First-principles data

CO2 (P42/mnm), at 1 GPa by HSE06+D3 → V/N 13.7 A^3/atom; vs lab value: CO2 (Pa-3) at ambient pressure: volume 14.82 Å³/atom (150 K, diffraction)
IrMn7 (Fm-3m, no. 225), under uniaxial strain of -0.5% in the [001] direction by r2SCAN (remark: doubtful) → V/N 15.1 A^3/atom
Cs2InH5 (P4/mmm) by r2SCAN → V/N 22.2 A^3/atom
Cr(O2)F4 (P-1) by r2SCAN+rVV10 → V/N 13.0 A^3/atom
Ga3PAs2 (P-3m1, no. 164) by vdW-DF → V/N 20.6 A^3/atom
Pt2AgGa2 (P-3m1, no. 164) by r2SCAN → V/N 17.2 A^3/atom
CaMgAsO4F (C2/c) by HSE06 → V/N 12.3 A^3/atom; vs lab value: volume 12.11 Å³/atom (diffraction)
ZrZnAl2 (P4/mmm, no. 123) by r2SCAN → V/N 16.7 A^3/atom
Cu2PS4 (I-4, no. 82) by r2SCAN → V/N 18.5 A^3/atom
CsMgNpTe3 (Cmcm, no. 63) by r2SCAN+rVV10 → V/N 38.6 A^3/atom
RbLiPuCl5 (C2/c, no. 15) by r2SCAN+U → V/N 31.9 A^3/atom
RuPd16Si15 (Cm, no. 8) by r2SCAN → V/N 14.7 A^3/atom
ScCrO3 (R3c, no. 161) by r2SCAN → V/N 10.5 A^3/atom
AgTlSe (Pnma, no. 62), -1.6% (010) biaxial strain by HSE06 → V/N 24.7 A^3/atom; vs lab value: unstrained AgTlSe (Pnma): volume 25.11 Å³/atom (diffraction)
CaTi2O2N2 (R-3m, no. 166) by r2SCAN → V/N 12.3 A^3/atom
Ba2ZrWO6 (Fm-3m, no. 225) by r2SCAN → V/N 14.1 A^3/atom
Cs3ScV2O8 (P-3m1) by r2SCAN → V/N 18.0 A^3/atom
Ca6GaGe2 (Immm, no. 71) by r2SCAN → V/N 29.3 A^3/atom
La2Cu2O5 (P4_2/m, no. 84) by r2SCAN → V/N 13.6 A^3/atom; vs lab value: La2Cu2O5 (Pbam): volume 12.44 Å³/atom (10 K, diffraction)
Sr3Pt2Cu4 (C2/m, no. 12) by r2SCAN → V/N 22.2 A^3/atom
Sr3RuO6 (P21/c) by r2SCAN → V/N 14.6 A^3/atom
Hf5Sn4 (P6_3/mcm, no. 193) by r2SCAN → V/N 21.6 A^3/atom
Ca3Pb3Bi6Te16 (R-3m) by r2SCAN+rVV10 → V/N 34.1 A^3/atom
CuAl2-type Ta2Ni (I4/mcm, no. 140) by r2SCAN → V/N 15.4 A^3/atom; vs lab value: volume 15.55 Å³/atom (diffraction)
Rb3HoY2Te6 (C2/m, no. 12) by r2SCAN+rVV10 → V/N 36.6 A^3/atom
YAlO3 (P3m1, no. 156), -3% (0001) biaxial strain by r2SCAN → V/N 11.9 A^3/atom; vs lab value: unstrained YAlO3 (P63/mmc): volume 12.34 Å³/atom (diffraction)
Sc2OSe2 (Pnma, no. 62) by HSE06 → V/N 19.7 A^3/atom
In2CrS4 (Imma, no. 74) by r2SCAN → V/N 21.8 A^3/atom
HfZrB4 (Pmmm) by r2SCAN → V/N 10.1 A^3/atom
Sr2Pd6BiSb (C2/m, no. 12) by r2SCAN → V/N 23.1 A^3/atom
LaTeF (R-3m, no. 166) by r2SCAN → V/N 28.7 A^3/atom
Cd3HgZn2Te3Se3 (Cm) by r2SCAN → V/N 29.8 A^3/atom